Simulation summary

a Pourbaix diagram (r2SCAN, with tabulated energies of ions and oxides) predicts that Nb3W2S10 [P-3m1, no. 164] (pH: 7) has a Pourbaix decomposition energy at pH 7 and 1.23 V of 6.25 eV/atom and an atomic fraction lost to dissolution or gas evolution at pH 7 and 1.23 V (excluding O and H) of 80 %.